tantalum copper silicide Ta$_{5}$Cu$_{4}$Si$_{4}$ (space group I4/m); DFT-r2SCAN; electric field gradient V$_{zz}$ at Cu: -1.09 ×10²¹ V/m²; η of the EFG at Cu: 0.08; modulus of the copper nuclear quadrupole coupling e²Qq/h: 5.82 MHz; position of the highest-frequency peak in the copper NQR spectrum: 2.92 MHz; electric field gradient V$_{zz}$ at Si: 0.81 ×10²¹ V/m²; η of the EFG at Si: 0.06
hexagonal GeSb2Te4 (space group R-3m), Sb vacancy, in the growth that favours it most; r2SCAN+rVV10 with HSE06 band edges; formation energy with the Fermi level at midgap: -0.11 eV
calcium indium phosphide Ca$_{5}$In$_{2}$P$_{6}$ (space group Pbam), at 300 K; DFT-r2SCAN; 50% thermal conductivity accumulation frequency at 100 nm grain size: 65 1/cm; 90% thermal conductivity accumulation frequency at 100 nm grain size: 167 1/cm
Sr2Pd3Si5 (space group Ibam); DFT-r2SCAN; Sr 4d partial density of states at the Fermi level per eV per Sr atom: 0.31; Pd 4d partial density of states at the Fermi level per eV per Pd atom: 0.17; Si 3p partial density of states at the Fermi level per eV per Si atom: 0.33
ordered BaZr$_{0.5}$Ti$_{0.5}$S$_{3}$ (space group R$\bar{3}$m); DFT-r2SCAN; DOS effective mass m$_{d}$* of the conduction band: 0.27 mₑ; conduction-band effective DOS at 300 K: 3.5e+18 cm^-3; energy separation to the next conduction band: 0.48 eV; hole mass: 0.78 mₑ; m*$_{DOS}$,h: 0.79 mₑ; valence-band effective DOS at 300 K: 1.7e+19 cm^-3
C$_{5}$H$_{9}$N$_{5}$S (space group P2$_{1}$/c); r2SCAN + SOC; valence-band spin-splitting energy: 0.00 meV; valence-band spin-splitting coefficient α: 0.00 eV Å; magnitude of the conduction-band spin splitting: 0.00 meV; spin-splitting parameter α of the conduction band: 0.00 eV Å
manganese aluminum telluride MnAl$_{2}$Te$_{4}$ (space group I$\bar{4}$2m), (103)-oriented surface, terminated by Te over Al, from the bulk band edges; r2SCAN+rVV10; surface ionisation energy: 5.8 eV
CoRhCuGe (space group F-43m); DFT-r2SCAN; theoretical bandgap: 0.0 eV
Y2GeSe (space group R-3m); r2SCAN+rVV10; Y 4d orbital occupancy per atom: 2.0; Ge 4s orbital occupancy per atom: 1.4; occupied Ge 4s band center relative to the Fermi level: -7.83 eV; Ge 4p orbital occupancy per atom: 3.3; occupied Ge 4p band center relative to the Fermi level: -1.37 eV; Se 4p orbital occupancy per atom: 4.7
nickel platinum silicide Ni$_{3}$PtSi$_{2}$ (space group P4mm), (001)-oriented surface, terminated by Pt over Si; DFT-r2SCAN; work function: 4.8 eV
titanium palladium silicide Ti$_{3}$Pd$_{2}$Si$_{3}$ (space group Cmcm); DFT-r2SCAN; volume: 15 A^3/atom
thallium cerium scandium sulfide Tl$_{4}$Ce$_{3}$ScS$_{8}$ (space group R$\bar{3}$m); r2SCAN+rVV10; distance to the convex hull: 24 meV atom⁻¹; energy of cohesion: 4.84 eV/atom; volumetric mass density: 5.96 g/cm3; spin-orbit-corrected formation energy per atom: -1.596 eV/atom
In2Si2O7 (space group C2/m); r2SCAN+rVV10; volume: 12 A^3/atom; vs measured: volume 11.89 Å³/atom (300 K, diffraction)
Ba2AlTe4 (space group P21/m); r2SCAN + SOC (remark: The undoped crystal's own electrons and holes change the coefficient by 10 μV/K or more up to 10²⁰ per cm³ at 300 K, up to 10²¹ at 600 K and up to 10²¹ at 900 K, and the second set's often at heavier doping and lower temperature too. Those values, of which some even have their sign reversed, hang on the overlap, and on giving electrons and holes the same relaxation time. r2SCAN can close a real gap. HSE06 gives these bands no gap); n$_{i}$ at 300 K: 1.9e+21 cm^-3; n$_{i}$ at 600 K: 1.9e+21 cm^-3; n$_{i}$ at 900 K: 1.9e+21 cm^-3
InSbSe$_{3}$ (space group Cmc2$_{1}$); r2SCAN+rVV10 and r2SCAN; Raman shift Δν̃ of the most intense peak: 105 1/cm; strongest Raman peak area as % of total spectral area: 18; Raman efficiency dS/dΩ of the most intense line: 16000 ×10⁻⁹ per cm per sr; total Raman scattering efficiency S: 90000 ×10⁻⁹ per cm per sr; isotropic average of the electronic dielectric tensor: 11.84
Mg$_{2}$MnP$_{2}$O$_{8}$ (space group P2$_{1}$/c); r2SCAN+U; RMS atomic displacement (P, a axis, 298 K): 0.069 angstrom; root-mean-square displacement of phosphorus atoms along b at 298 K: 0.070 angstrom; rms thermal displacement of P atoms parallel to c at 298 K: 0.074 angstrom; RMS atomic displacement (O, a axis, 298 K): 0.093 angstrom; root-mean-square displacement of oxygen atoms along b at 298 K: 0.088 angstrom; rms thermal displacement of O atoms parallel to c at 298 K: 0.093 angstrom
Cu2NiSiO5 (space group C2/m), temperature: 300, mass of: Ni, mass: 300.0; Boltzmann equation in r2SCAN+U, with Ni's mass set to 300; mean phonon Γ/ω at 300 K (r2SCAN+U BTE, atomic mass of one species altered): 2.49 %; four-phonon scattering fraction for heat-carrying phonons at 300 K (BTE, r2SCAN+U, one element's mass changed): 9.1 %; Λ$_{50}$ at 300 K (phonon BTE, r2SCAN+U, mass of one element changed): 102.7 nm
C$_{6}$H$_{12}$N$_{2}$O$_{2}$S (space group P$\bar{1}$); r2SCAN+rVV10; volume: 8 A^3/atom; vs measured: volume 8.89 Å³/atom (296 K, diffraction)
L12-ordered CuAu$_{3}$ (110) deposited on tetragonal AgAlS$_{2}$ (101); r2SCAN+rVV10; shortest interatomic distance across the interface: 2.22 angstrom; interface dipole (ID): -0.34 eV
Sr2RhRuO6 (space group R-3), (10-14) surface, ending in 2 O over Sr2RhRuO2; DFT-r2SCAN; vertical relaxation of surface oxygen (negative towards the centre of the slab): -0.15 angstrom
thallium plutonium chloride TlPu$_{2}$Cl$_{6}$ (space group P$\bar{3}$1m); r2SCAN+rVV10; local magnetic moment on Pu: 5.10 Bohr magnetons
Bi$_{2}$S$_{6}$O$_{21}$ (space group P$\bar{1}$); DFT-HSE06; theoretical bandgap: 6.0 eV
Ge–MgZrO$_{3}$ interface; DFT-r2SCAN (remark: a learned potential made the glass; this method failed its lab check); density of the insulating layer: 4.395 g/cm3; high-frequency dielectric constant of the insulator: 3.787
ScCuGe (space group P-62m); DFT-r2SCAN; ε$_{1}$ at 633 nm: 7.5; imaginary part of the dielectric constant at a wavelength of 633 nm: 20
GaAsSeS3 (space group P1); r2SCAN+rVV10; nearest-neighbour bond length d(As–S): 2.18 angstrom; nearest-neighbour bond length d(Ga–S): 2.29 angstrom; nearest-neighbour bond length d(As–Se): 2.33 angstrom
monoclinic NbAlO$_{4}$, (001)-oriented surface, terminated by O over AlO; DFT-r2SCAN; γ$_{surf}$: 0.6 J m-2
Sc3P2S (space group Immm); DFT-r2SCAN; volume: 18 A^3/atom
Sr2IrBiN (space group P4/mmm); r2SCAN+rVV10; ħω_p (intraband, unscreened): 4.99 eV; minimum unscreened plasma energy over polarizations: 2.26 eV; first (lowest) plasmon energy: 8.19 eV; Q$_{LSP}$ (−ε′/ε″) at 633 nm: 0.27; total solar absorptance of an opaque surface: 49 %
Sn$_{2}$PbSe$_{2}$Te (space group P3m1), (11$\bar{2}$0)-oriented surface, 4.3 Å film; HISS+SOC; surface electron affinity χ: 3.6 eV
cesium potassium neptunium sulfide Cs$_{2}$KNp$_{2}$S$_{7}$ (space group I4/mmm); r2SCAN+rVV10; modulus of the potassium nuclear quadrupole coupling e²Qq/h: 0.217 MHz; position of the highest-frequency peak in the potassium NQR spectrum: 0.113 MHz
rhenium telluride ReTe$_{2}$ (space group P$\bar{1}$); r2SCAN+rVV10; m*$_{DOS}$,h: 1.8 mₑ; valence-band effective DOS at 300 K: 6.3e+19 cm^-3; VB1–VB2 splitting: 0.29 eV
scandium niobium boride ScNb$_{2}$B$_{6}$ (space group P6/mmm), (10$\bar{1}$0)-oriented surface, 13.9 Å film; r2SCAN+D3(BJ); γ$_{surf}$: 4.1 J m-2